compound & symmetry & case & experimental value & method & remark & result \\
\hline
K3PdF6 & #14 & - & - & r²SCAN & - & electrons per atom (filled shells, K 3p) 6.0; band centre from the valence band top (filled shells, K 3p) -11.98 eV; electrons per atom (filled shells, Pd 4d) 7.9; band centre from the valence band top (filled shells, Pd 4d) -3.17 eV; electrons per atom (filled shells, F 2p) 5.7; band centre from the valence band top (filled shells, F 2p) -3.68 eV \\
FeF3 & #136 & - & - & r2SCAN+U & - & shear modulus 21 GPa; Young's modulus 54 GPa \\
CaPt3Al5 & #63 & - & - & r²SCAN & - & electrons per atom (filled shells, Pt 5d) 9.1; band centre from the Fermi level (filled shells, Pt 5d) -4.16 eV; electrons per atom (filled shells, Al 3p) 2.3; band centre from the Fermi level (filled shells, Al 3p) -3.95 eV \\
BaNb2O3(PO4)2 & #166 & - & band gap 3.55 eV (powder, UV/Vis spectroscopy) & HSE06 & - & calculated least direct gap 3.51 eV \\
Ca2PtAg & Fm-3m & - & - & r²SCAN & - & interband ε2 (3 eV) 7.4; interband ε2 (5 eV) 4.3 \\
TiCoPdZn & P4mm & - & - & r²SCAN & - & absorption of a small sphere in water (400 to 700 nm) 12 μm²/μm³; absorption of a small sphere in water (700 to 1350 nm) 5.7 μm²/μm³ \\
RaMg2RuH8 & #131 & - & - & r²SCAN & - & formation energy -0.49 eV per atom \\
Y2TeSe2 & #71 & Zr(Y) & - & r2SCAN+rVV10 with HSE06 band edges & further charges may be stable & zero phonon line (hole capture at charge 0) 1.69 eV; relaxation energy (hole capture at charge 0) 0.29 eV; mean phonon energy (hole capture at charge 0) 22 meV; lower bound on the Huang Rhys factor (hole capture at charge 0) 13.6; classical barrier to nonradiative capture (hole capture at charge 0) 1.68 eV; emission peak if radiative (hole capture at charge 0) 1.40 eV \\